{"formula": "Mn5Co6Si", "sg": "Immm", "xc": "MACE-MPA-0 (machine-learned potential)", "remark": "without LO-TO splitting", "highest-frequency Γ mode without LO–TO splitting [cm^-1]": 318}
{"formula": "HgGeSb₂", "sg": "R3̄m", "xc": "r2SCAN", "remark": "without LO-TO splitting", "highest-frequency Γ mode without LO–TO splitting [cm^-1]": 135}
{"formula": "scheelite-type BaMoO₄", "sg": "I4₁/a", "case": "uniaxial ε_[100] = +2.4%, ε⊥ = 0", "xc": "PBEsol", "remark": "without LO-TO splitting", "highest-frequency Γ mode without LO–TO splitting [cm^-1]": 886, "experiment": "unstrained BaMoO4 (I41/a): highest zone-centre phonon 892 cm⁻¹ (spontaneous Raman)"}
{"formula": "ZrSn₃Te₈", "sg": "R3̄m", "xc": "HSE06+D3(BJ)", "remark": "without LO-TO splitting", "highest-frequency Γ mode without LO–TO splitting [cm^-1]": 211}
{"formula": "K₂BaCd₂O₄", "sg": "C2/m", "xc": "PBEsol", "remark": "without LO-TO splitting", "highest-frequency Γ mode without LO–TO splitting [cm^-1]": 491}
{"formula": "Co₄Pd", "sg": "R3̄m", "xc": "MACE-MPA-0 (machine-learned potential)", "remark": "without LO-TO splitting", "highest-frequency Γ mode without LO–TO splitting [cm^-1]": 232}
{"formula": "Hg2GeSiAs4", "sg": "I-4", "case": "-2% uniaxial strain along [001]", "xc": "PBEsol", "remark": "without LO-TO splitting", "highest-frequency Γ mode without LO–TO splitting [cm^-1]": 366}
{"formula": "Na₂AgSn", "sg": "F4̄3m", "xc": "LDA", "remark": "without LO-TO splitting", "highest-frequency Γ mode without LO–TO splitting [cm^-1]": 204}
{"formula": "Ba₂YMoO₆", "sg": "C2/m", "xc": "r2SCAN+U", "remark": "without LO-TO splitting", "highest-frequency Γ mode without LO–TO splitting [cm^-1]": 798}
{"formula": "CaAgRhH₆", "sg": "F4̄3m", "case": "uniaxially strained by +1.5% along [001]", "xc": "PBEsol", "remark": "without LO-TO splitting", "highest-frequency Γ mode without LO–TO splitting [cm^-1]": 1903}
{"formula": "Nd₄N₂Te₃", "sg": "Pnma", "xc": "r2SCAN+rVV10", "remark": "without LO-TO splitting", "highest-frequency Γ mode without LO–TO splitting [cm^-1]": 619}
{"formula": "PtRh₂", "sg": "I4/mmm", "xc": "PET-MAD-S 1.6 (machine-learned potential)", "remark": "without LO-TO splitting", "highest-frequency Γ mode without LO–TO splitting [cm^-1]": 221}
{"formula": "ScTiN", "sg": "Pnma", "xc": "PBEsol", "remark": "without LO-TO splitting", "highest-frequency Γ mode without LO–TO splitting [cm^-1]": 591}
{"formula": "CsIn₃F₁₀", "sg": "Pmma", "xc": "r2SCAN", "remark": "without LO-TO splitting", "highest-frequency Γ mode without LO–TO splitting [cm^-1]": 582}
{"formula": "KInS", "sg": "P21/m", "xc": "r2SCAN", "remark": "without LO-TO splitting", "highest-frequency Γ mode without LO–TO splitting [cm^-1]": 224}
{"formula": "SrCrIrO₆", "sg": "P312", "xc": "r2SCAN+U", "remark": "without LO-TO splitting", "highest-frequency Γ mode without LO–TO splitting [cm^-1]": 698}
{"formula": "Mg₂HgZn₂Se₅", "sg": "I4̄m2", "xc": "PBEsol", "remark": "without LO-TO splitting", "highest-frequency Γ mode without LO–TO splitting [cm^-1]": 328}
{"formula": "CaScCu₂Sn₂", "sg": "P3̄m1", "xc": "MACE-MPA-0 (machine-learned potential)", "remark": "without LO-TO splitting", "highest-frequency Γ mode without LO–TO splitting [cm^-1]": 187}
{"formula": "Sr₄Zn", "sg": "Pm3̄m", "case": "fixed Sr₄Ag cell", "xc": "HSE06", "remark": "without LO-TO splitting", "highest-frequency Γ mode without LO–TO splitting [cm^-1]": 148}
{"formula": "Sc₃SeTe₂", "sg": "Immm", "xc": "r2SCAN", "remark": "without LO-TO splitting", "highest-frequency Γ mode without LO–TO splitting [cm^-1]": 266}
{"formula": "Ba₄SrAu₂S₇O", "sg": "Cm", "xc": "PBEsol", "remark": "without LO-TO splitting", "highest-frequency Γ mode without LO–TO splitting [cm^-1]": 472}
{"formula": "Sr2SeS2", "sg": "C2/m", "xc": "PBEsol", "remark": "without LO-TO splitting", "highest-frequency Γ mode without LO–TO splitting [cm^-1]": 259}
{"formula": "ZnO", "sg": "P3m1", "xc": "PBEsol", "remark": "without LO-TO splitting", "highest-frequency Γ mode without LO–TO splitting [cm^-1]": 539, "experiment": "ZnO (P63mc): highest zone-centre phonon 552 cm⁻¹ (the silent B1 mode, at 10 K, by inelastic neutron scattering, on a single crystal)"}
{"formula": "GeIBr₂", "sg": "C2/m", "case": "at a pressure of 6 GPa", "xc": "rVV10", "remark": "without LO-TO splitting", "highest-frequency Γ mode without LO–TO splitting [cm^-1]": 311}